DFT results

Crystal; Symmetry; System; lab value; Functional; Remark; Result
CaVOS2; C2/m; -; -; r2SCAN; -; spin polarization of the current 46 %
C15H19CoO; P-1; -; -; r2SCAN+rVV10; -; "electric field gradient (EFG) Vzz at cobalt nuclei 10.5 ×10²¹ V/m²; electric field gradient asymmetry η at the cobalt nucleus 0.21; size of the Co NMR quadrupolar coupling CQ 107 MHz; max. NQR freq. (Co) 22.8 MHz; electric field gradient (EFG) Vzz at oxygen nuclei -17.6 ×10²¹ V/m²; electric field gradient asymmetry η at the oxygen nucleus 0.17"
Fe5Ir; Amm2; +0.75% shear strain between [100] and [001]; -; PBEsol; doubtful; "N(E) within ~0.2 eV of EF 1.095 states/eV per atom; spin polarisation near the Fermi level 0.40 %; highest spin moment of any atom 1.224 Bohr magnetons; strain energy 0.315 meV per atom; shear stress τ 1.248 GPa"
Rb3V(PO4)2; P-3m1; -; -; r2SCAN+U; -; "distance to the convex hull 0.0 meV per atom; density 4.03 g/cc"
YAlO3; Pmc21; -; YAlO3 (orthorhombic, Pnma): thermal conductivity = 11 W/(m K); PET-OMat-S (machine-learned potential); -; "minimum optical phonon frequency ω_min at the Γ point (imaginary modes negative) 113.9 cm-1; orientation-averaged phonon thermal conductivity at room temperature 6.977 W/m·K; average lattice thermal conductivity of the isotopically pure crystal at room temperature 6.980 W/m·K"
Ni(111) on AlF3(11−20) (rhombohedral trifluoride structure); -; -; -; r2SCAN+rVV10; -; interfacial distance 2.40 Å
MoPt2-type VNi2 (011); -; outermost layer Ni, subsurface V; -; r2SCAN; -; outward displacement of the outermost Ni atoms relative to the slab centre -0.04 Å
Ba2CuSi2O7; P-421m; at 300 K; -; r2SCAN; -; "phonon frequency below which 50% of the heat is carried 37 cm-1; phonon frequency below which 90% of the heat is carried 194 cm-1"
USe2Cl; Cmcm; -; -; r2SCAN+rVV10; -; net spin moment 0.0 μB per atom
Fm-3m YN (100) with a R-3c IrF3 (10-11) overlayer; -; -; -; r2SCAN+rVV10; -; "work of separation W_sep 2.21 J/m²; shortest interatomic distance across the interface 1.93 Å; potential step due to the interface dipole 4.11 eV"
TlPO3; P21/c; -; -; HSE06; -; "calculated minimum direct band gap 5.27 eV; calculated band gap with SOC 4.87 eV; calculated Eg^dir (with SOC) 5.09 eV"
3C-BaOsO3; -; -; -; r2SCAN; -; "maximum local magnetic moment 0.85 Bohr magnetons; Js 0.00 T; abs(P(EF)) 0.00 %; ferromagnetic stabilization energy relative to the lowest competing magnetic order -7 meV per magnetic atom"
Na2SO4-III; -; hole carriers; -; HSE06 with spin–orbit coupling; -; "Seebeck coefficient S at T = 600 K and doping concentration 1e+18 cm⁻³ 752 μV K⁻¹; Seebeck coefficient S at T = 600 K and doping concentration 1e+19 cm⁻³ 554 μV K⁻¹; Seebeck coefficient S at T = 600 K and doping concentration 1e+20 cm⁻³ 357 μV K⁻¹; Seebeck coefficient S at T = 600 K and doping concentration 1e+21 cm⁻³ 173 μV K⁻¹"
MgS; R3m; -; -; r2SCAN; signs depend on the cell's orientation; "piezoelectric strain coefficient d15 8.5 pC/N; piezoelectric strain coefficient d22 1.9 pC/N; piezoelectric strain coefficient d31 3.9 pC/N; piezoelectric strain coefficient d33 -8.1 pC/N"
BaHBr2; P2/m; -; -; evGW@r2SCAN; -; calculated Eg 7.7 eV
TiCr2Pt9; P4/mmm; -; -; r2SCAN; -; "Js 0.39 T; spin polarization ratio at the Fermi level 44 %"
ZrMnSb; Pnma; -; -; r2SCAN with spin–orbit coupling; -; orbital moment μL of Zr for b-axis magnetisation -0.001 Bohr magnetons
Ruddlesden-Popper Ba2SnO4; I4/mmm; +3% uniaxial strain along [100]; -; r2SCAN; -; "strain energy 6.648 meV per atom; tension-positive uniaxial stress 4.402 GPa"
CdZn3O4; Pmn21; -; -; r2SCAN; -; "density 6.05 g/cc; energy relative to the most stable decomposition products 25 meV per atom; E_coh 3.62 eV/atom"
Sc3As2Te; P63/mmc; -; -; PBEsol with spin–orbit coupling; -; energy below which phonons contribute half of the electrical resistivity at 77 K 18 meV
GdRu2Si; Cmcm; -; -; r2SCAN; -; "elongation of the equilibrium crystal shape 1.18; particle flatness (Wulff model) 1.03; average surface energy of the equilibrium crystal shape 1.84 J/m²; formation energy at a particle size of 5 nm -0.383 eV/atom"
Ba2Pd6SiSb; R-3m; -; -; r2SCAN; -; "Re εr at 633 nm wavelength 4.1; imaginary dielectric function ε2(633 nm) 14"
amorphous La0.64Hf0.3Zr0.06O1.68; -; -; -; r2SCAN+rVV10; a learned potential made the glass; density 7.13 g/cc
hexagonal YMnO3; P63cm; lattice parameters and atomic positions from r2SCAN+U; optical gap = 1.35 eV (powder, absorption edge); TASK; -; calculated minimum direct band gap 0.93 eV